Experiment gives W2Co21B6 (Fm-3m) a volume of 9.97 Å³/atom (diffraction). At the DFT (r2SCAN) level, W2Co21B6 (space group Fm-3m) shows a volume V at room temperature of 9.81 Å3/atom, a ρ(300 K) of 9.75 g/cc, a static bulk modulus of 262 GPa, a modulus of hydrostatic compression at a temperature of 0 K of 256 GPa, a modulus of hydrostatic compression at a temperature of 300 K of 252 GPa and a heat capacity C_p at room temperature of 629 J/(mol K).
According to DFT (r2SCAN), tetragonal MgHfZn₂ (space group P4/mmm) has an energy above the hull (EAH) of 27 meV/atom, an atomization energy per atom of 2.94 eV atom⁻¹, a DOS at the Fermi level of 0.33 per eV per atom, a γ_band of 3.16 mJ/(mol K²), a ρ_calc of 7.98 g/cc and a SOC-corrected formation energy of -0.188 eV atom⁻¹.
According to r2SCAN+rVV10, rhombohedral Li₃Ag₂SnBr₈ (space group R3m) has an energy above the hull (EAH) of 82 meV/atom, an atomization energy per atom of 2.91 eV atom⁻¹, a DOS at the Fermi level of 0.18 per eV per atom, a γ_band of 5.9 mJ/(mol K²), a ρ_calc of 4.43 g/cc and a SOC-corrected formation energy of -1.012 eV atom⁻¹.
At the DFT (r2SCAN) level, monoclinic TaPd₈Au₂ (space group C2/m) shows an energy above the hull (EAH) of 0.0 meV/atom, an atomization energy per atom of 4.62 eV atom⁻¹, a DOS at the Fermi level of 0.31 per eV per atom, a γ_band of 8.1 mJ/(mol K²), a ρ_calc of 13.9 g/cc and a SOC-corrected formation energy of -0.296 eV atom⁻¹.
At the PBEsol+DMFT level, HfZr2Ni4Ge4 (space group Immm) (+1% uniaxial strain along [100], other dimensions held) shows a γ of 11.37 mJ/(mol K²).
According to DFT (r2SCAN), hexagonal Ho₂In (space group P6₃/mmc) has an energy above the hull (EAH) of 0.0 meV/atom, a DOS at the Fermi level of 0.91 per eV per atom, a γ_band of 6.45 mJ/(mol K²), a ρ_calc of 8.98 g/cc and a total magnetization excluding 4f moments of 0.76 μB per formula unit.
At the PBEsol+DMFT level, orthorhombic ZrNbCN (space group Pmma) shows a γ of 1.916 mJ/(mol K²).
According to DFT (r2SCAN), tetragonal Pd₂AgZn (space group P4/mmm) has an energy above the hull (EAH) of 0.0 meV/atom, an atomization energy per atom of 3.52 eV atom⁻¹, a DOS at the Fermi level of 0.23 per eV per atom, a γ_band of 2.16 mJ/(mol K²) and a ρ_calc of 10.69 g/cc.
At the DFT (r2SCAN) level, tetragonal CaCu₂Zn₂ (space group I4/mmm) shows an energy above the hull (EAH) of 62 meV/atom, an atomization energy per atom of 2.72 eV atom⁻¹, a DOS at the Fermi level of 0.40 per eV per atom, a γ_band of 4.75 mJ/(mol K²) and a ρ_calc of 5.74 g/cc.
According to DFT (r2SCAN), tetragonal Cs₂PaO₄ (space group I4/mmm) has an energy above the hull (EAH) of 24 meV/atom, an atomization energy per atom of 5.39 eV atom⁻¹, a DOS at the Fermi level of 0.24 per eV per atom, a γ_band of 3.99 mJ/(mol K²), a ρ_calc of 6.23 g/cc and a SOC-corrected formation energy of -2.706 eV atom⁻¹.
According to r2SCAN+rVV10, trigonal Y₂Bi₄S₉ (space group P-3c1) has a C_v(50 K) of 129 J/(mol K), a C_v(100 K) of 243 J/(mol K), a C_v(200 K) of 328 J/(mol K), a C_v(298 K) of 352 J/(mol K), a C_v(600 K) of 369 J/(mol K) and a C_v(1000 K) of 372 J/(mol K).
At the PET-OMAD-S (machine-learned potential) level, cubic LaAuSn (space group F-43m) shows a lowest optical phonon frequency at Γ (imaginary shown as negative) of 108.3 cm^-1, an orientation-averaged linear thermal expansion coefficient α_L(300 K) of 12.58 10⁻⁶/K, a Grüneisen coefficient at a temperature of 300 K of 1.912, a Cp (300 K) of 74.97 J/(mol K) and an entropy at 298.15 K of 142.14 J/(mol K).
At the DFT (r2SCAN) level, orthorhombic CaY₂Pt (space group Cmcm) shows an energy above the hull (EAH) of 87 meV/atom, an atomization energy per atom of 4.66 eV atom⁻¹, a DOS at the Fermi level of 0.91 per eV per atom, a γ_band of 8.56 mJ/(mol K²), a ρ_calc of 5.98 g/cc and a SOC-corrected formation energy of -0.652 eV atom⁻¹.
At the DFT (r2SCAN) level, BaGeSi (space group Pmmm) shows an energy above the hull (EAH) of 65 meV/atom, an atomization energy per atom of 4.01 eV atom⁻¹, a DOS at the Fermi level of 0.35 per eV per atom, a γ_band of 2.46 mJ/(mol K²) and a ρ_calc of 4.68 g/cc.
According to PBEsol+DMFT, tetragonal TiPd₅Si (space group P4/mmm) has a γ of 8.967 mJ/(mol K²).
At the PBEsol+DMFT level, rhombohedral Ta₂V₃Al (space group R-3m) shows a γ of 17.292 mJ/(mol K²).